DFT results

Heusler ZrNi2Sn by DFT-PBEsol -> lowest Γ-point phonon frequency excluding acoustic modes (imaginary reported as negative) 105.9 cm^-1, direction-averaged CLTE at room temperature 13.79 ×10⁻⁶ K⁻¹, mode-averaged Grüneisen parameter at room temperature 2.553, C_p(300 K) 100.44 J/(mol K), third-law entropy at 298.15 K 154.56 J/(mol K)
RhAl3 (P-6m2, no. 187) by DFT-PBEsol -> lowest Γ-point phonon frequency excluding acoustic modes (imaginary reported as negative) 104.2 cm^-1, direction-averaged CLTE at room temperature 13.88 ×10⁻⁶ K⁻¹, linear thermal expansivity normal to the c-axis at room temperature 16.72 ×10⁻⁶ K⁻¹, linear expansion coefficient α_∥c at room temperature 8.182 ×10⁻⁶ K⁻¹, mode-averaged Grüneisen parameter at room temperature 1.834, C_p(300 K) 93.64 J/(mol K)
LiSbTe2 (R-3m) by DFT-PBEsol -> lowest Γ-point phonon frequency excluding acoustic modes (imaginary reported as negative) 68.50 cm^-1, direction-averaged CLTE at room temperature 23.65 ×10⁻⁶ K⁻¹, linear thermal expansivity normal to the c-axis at room temperature 23.44 ×10⁻⁶ K⁻¹, linear expansion coefficient α_∥c at room temperature 24.07 ×10⁻⁶ K⁻¹, mode-averaged Grüneisen parameter at room temperature 1.692, C_p(300 K) 100.16 J/(mol K)
KF (Fm-3m) by DFT-PBE -> direction-averaged CLTE at room temperature 36.11 ×10⁻⁶ K⁻¹, mode-averaged Grüneisen parameter at room temperature 1.624, C_p(300 K) 50.00 J/(mol K), third-law entropy at 298.15 K 69.06 J/(mol K) [experimental value: linear thermal expansion coefficient 34.8 10⁻⁶/K (300 K), Grüneisen parameter 1.45 (298.15 K, thermodynamic), heat capacity 49 J/(mol K) (298 K), standard entropy 66.6 J/(mol K) (298 K)]
Ti3RhH4 (P4/mmm, no. 123) by a learned potential, harmonic, on a structure that the potential relaxed and DFT didn't -> upper edge divided by lower edge of the lowest-frequency gap in the phonon spectrum computed with a machine-learning force field (1 without a gap) 3.38, zero-point vibrational energy (ZPVE) from a machine-learning interatomic potential 139.0 meV per atom, S_vib (298 K, MLIP) 112.0 J/(mol K)
MoAsP (Cmc2_1, no. 36) by r2SCAN, quasi-harmonic to first order, at constant pressure -> r2SCAN isobaric heat capacity at room temperature 66.6 J/(mol K)
Ca4SiO6 (R-3c, no. 167), element: Ca by a learned potential, harmonic, on a structure that the potential relaxed and DFT didn't -> upper edge divided by lower edge of the lowest-frequency gap in the phonon spectrum computed with a machine-learning force field (1 without a gap) 1, zero-point vibrational energy (ZPVE) from a machine-learning interatomic potential 69.1 meV per atom, S_vib (298 K, MLIP) 185 J/(mol K), MLIP-predicted mean calcium phonon frequency 245 cm^-1, √⟨u²⟩ per Cartesian direction for Ca at T = 298 K (machine-learned force field) 0.073 Å
TlAgI2 (I4/mcm, no. 140), element: Tl by PBEsol, harmonic -> PBEsol first phonon gap edge ratio (upper/lower, 1 if gapless) 1, phonon zero-point energy (ZPE) with the PBEsol functional 11.4 meV per atom, S_vib (298 K, PBEsol) 238.0 J/(mol K), PBEsol harmonic phonon heat capacity C_V at 298 K 98.8 J/(mol K), average Tl vibrational frequency (PBEsol) 35 cm^-1, PBEsol rms displacement of Tl along one axis at 298 K 0.212 Å
hexagonal Li3Sb (P6_3/mmc, no. 194) by PET-OMAD-S (machine-learned potential) -> third-law entropy at 298.15 K 110.00 J/(mol K)
As2PoTe2 (C2/m, no. 12) by PET-MAD, harmonic (on a structure that the potential relaxed and DFT didn't) -> upper edge divided by lower edge of the lowest-frequency gap in the phonon spectrum computed with a machine-learning force field (1 without a gap) 1, zero-point vibrational energy (ZPVE) from a machine-learning interatomic potential 18.7 meV per atom, S_vib (298 K, MLIP) 236.0 J/(mol K), harmonic heat capacity at 298 K by a learned potential 121.5 J/(mol K)
Ni2SnAs (P-6m2, no. 187), element: Sn by PBEsol, harmonic -> PBEsol first phonon gap edge ratio (upper/lower, 1 if gapless) 1.16, phonon zero-point energy (ZPE) with the PBEsol functional 30.4 meV per atom, S_vib (298 K, PBEsol) 135.2 J/(mol K), PBEsol harmonic phonon heat capacity C_V at 298 K 94.0 J/(mol K), average Sn vibrational frequency (PBEsol) 136 cm^-1, PBEsol rms displacement of Sn along one axis at 298 K 0.082 Å
cubic BaF2 (Fm-3m) by PET-OMAD-S (machine-learned potential) -> direction-averaged CLTE at room temperature 20.59 ×10⁻⁶ K⁻¹, mode-averaged Grüneisen parameter at room temperature 1.899, C_p(300 K) 72.54 J/(mol K), third-law entropy at 298.15 K 98.94 J/(mol K) [experimental value: Grüneisen parameter 1.57 (high-temperature value, thermal expansion), heat capacity 71.21 J/(mol K) (fluorite, 298 K), standard entropy 92.6 J/(mol K) (fluorite, 298 K)]